Calculated properties

AlB3P2As2 (P3m1), +2% biaxial strain in the (0001) plane by HSEsol => volume 14.8 Å³ per atom
PtPd₂ (Cmcm) by HSE06 hybrid DFT => volume 14.9 Å³ per atom
Ca₂AuO₂I (R-3m), (10-10) in-plane biaxial strain of +1.5% by DFT-LDA => volume 20.3 Å³ per atom
cobalt tantalate (P4₂/mnm) by r2SCAN+U => volume 11.5 Å³ per atom [lab value: volume 11.43 Å³/atom (diffraction)]
CaHfPt₂Sn (I-4m2) by rev-vdW-DF2 => volume 22.3 Å³ per atom
La₄Cu₄O₄Se₃S (P4mm) by r2SCAN meta-GGA => volume 17.9 Å³ per atom
CaWS4 (I41/a) by r2SCAN meta-GGA => volume 24.4 Å³ per atom
Ag₃Pt₅ (Amm2) by r2SCAN+rVV10+SOC => volume 15.7 Å³ per atom
TlGeSbBr₆ (P312) by DFT (PBEsol) => volume 34.8 Å³ per atom
TiPdGe (Pnma) by r2SCAN meta-GGA => volume 15.5 Å³ per atom [lab value: TiPdGe (P-62m): volume 15.52 Å³/atom (293 K, diffraction)]
Gd₃Cu₂CmO₈ (P4mm) by r2SCAN+U => volume 12.9 Å³ per atom
Zn₁₁Sn (I4₁/amd) by r2SCAN meta-GGA => volume 15.8 Å³ per atom
C2HK5N4 (P4/ncc) by r2SCAN+rVV10 => volume 18.4 Å³ per atom [lab value: volume 19.01 Å³/atom (293 K, diffraction)]
Li₁₈Rh₄Be₃H₁₅ (I4mm) by r2SCAN meta-GGA => volume 9.1 Å³ per atom
Ti₃Pt₂NiSi₃ (P3m1), +2% axial strain in the [11-20] direction by PET-OMat-S (machine-learned potential) => volume 16.4 Å³ per atom
AuZn (I41/amd) by PET-OMAD-S (machine-learned potential) => volume 15.3 Å³ per atom [lab value: AuZn (Pm-3m): volume 15.58 Å³/atom (diffraction)]
PbAlO(BO3) (Pnma) by r2SCAN+U+rVV10 => volume 11.4 Å³ per atom [lab value: volume 11.33 Å³/atom (diffraction)]
ScAl₅N₆ (P3m1), (0001) in-plane biaxial strain of -1.5% by r2SCAN meta-GGA => volume 10.8 Å³ per atom
Ti₃GeO₈ (Cmmm) by r2SCAN+U+rVV10 => volume 10.1 Å³ per atom
Al2SnO5 (Cmcm) by PET-MAD-S 1.6+D3(BJ) (machine-learned potential) => volume 10.9 Å³ per atom
Y₂NiIr₃ (R-3m) by r2SCAN meta-GGA => volume 17.1 Å³ per atom
NaIrSe₂ (P-3m1) by DFT (PBEsol) => volume 20.4 Å³ per atom
Ta₂NiAs (P2₁/m), (100) in-plane biaxial strain of +1% by DFT (PBEsol) => volume 15.1 Å³ per atom
Pd2Cu (P63/mmc) by r2SCAN meta-GGA => volume 14.0 Å³ per atom